[HSE06 hybrid DFT] LiLaC₂N₄ (P2₁/m, #11): calculated E_g = 4.3 eV
[HSE06 hybrid DFT] NbK₃O₂S₂(110) surface (Fmm2, #42), 10.3 Å thick: calculated E_g = 3.7 eV
[r2SCAN meta-GGA] RuMgLa₄ (F4̄3m, #216): calculated E_g = 0.0 eV
[HSE06 hybrid DFT] Sc₃MnK₃Se₈ (R3̄m, #166): calculated E_g = 0.5 eV
[HSE06 hybrid DFT] CdHg2In3Sb3Se3 (Cm): calculated E_g = 0.2 eV
[HSE06 hybrid DFT] BeCd₄Te₅ (R3m, #160), +2% [0001] uniaxial strain: calculated E_g = 1.6 eV
[HSE06 hybrid DFT] Ba3CeV2O9 (C2): calculated E_g = 2.7 eV
[HSE03] IrRb₄O₄ (C2/m, #12): calculated E_g = 2.0 eV
[HISS] In3P2As (C222): calculated E_g = 1.3 eV
[HSE06 hybrid DFT] Bi₂SnCd (Fm3̄m, #225): calculated E_g = 0.0 eV
[HSE06 hybrid DFT] HfPbN₂ (P4/nmm, #129), cell parameters taken from BaHfN₂ (remark: doubtful: two programs disagree under PBEsol): calculated E_g = 1.2 eV
[HSE06 hybrid DFT] FeAsTe (P21/c): calculated E_g = 1.5 eV
[HISS] BeHg5Se4Te2 (P3m1): calculated E_g = 0.2 eV
[r2SCAN meta-GGA] Nb₃Ge (P1, #1): calculated E_g = 0.0 eV [expt.: Nb3Ge (Pm-3n): band gap 0 eV (a metal, no gap)]
[HISS] Pt₂CaBaN₂ (P4̄m2, #115): calculated E_g = 0.0 eV
[HSE06 hybrid DFT] MgBeSn2P2As2 (P1): calculated E_g = 1.5 eV
[DD-r2SCANH with spin-orbit coupling] ordered In₀.₇₅Ga₀.₂₅S (P2₁/m, #11): calculated E_g = 2.5 eV
[r2SCAN+rVV10] CaHfN2 (R-3m): calculated E_g = 0.8 eV
[HSE06+D3] CH6F6N3Sb (R-3m): calculated E_g = 4.7 eV
[N12] Ga₃InAs₂P₂ (Pmm2, #25): calculated E_g = 0.8 eV
[r2SCAN+U] Zn2Mn3O8 (C2/m): calculated E_g = 1.8 eV
[HSE06 hybrid DFT] Ti₇Fe₁₃O₃₀ (P1, #1): calculated E_g = 1.1 eV
[HSE06+D3] Ga₂Mg₂Se₂S₃ (P3̄m1, #164): calculated E_g = 2.7 eV
[HSE12] Pd2CuSn4 (R-3m), +1.6% biaxial strain in the (10-10) plane, other dimensions held: calculated E_g = 0.0 eV
[r2SCAN+SOC] Sn₂Pd₃Au₂(001) surface (C2/m, #12), 19.6 Å thick: calculated E_g = 0.0 eV
[HSE06 hybrid DFT] Sc₂S (Pnma, #62): calculated E_g = 0.0 eV
[HSE06 hybrid DFT] Ga₂RuNiZr₈ (P422, #89): calculated E_g = 0.0 eV
[DD-RSH-CAM with spin-orbit coupling] V₂HgO₆ (Pbca, #61): calculated E_g = 4.2 eV
[HSE06 hybrid DFT] InTl₄Br₇ (C2/m, #12): calculated E_g = 2.6 eV
[DFT-LDA] brookite TiO₂ (Pbca, #61), shear strain of +2.25% between the [100] and [001] directions: calculated E_g = 2.3 eV [expt.: unstrained TiO2 (brookite, Pbca): band gap 3.2 eV (approximate)]
[r2SCAN meta-GGA] HgCu₂SiS₂Se₂(110) surface (Fmm2, #42), 13.9 Å thick: calculated E_g = 0.2 eV
[AK13] HGaO₂ (P1, #1), cell parameters taken from HFeO₂: calculated E_g = 4.6 eV [expt.: HGaO2 (Pnma): band gap 4.9 eV (nanostructure, UV-vis absorption)]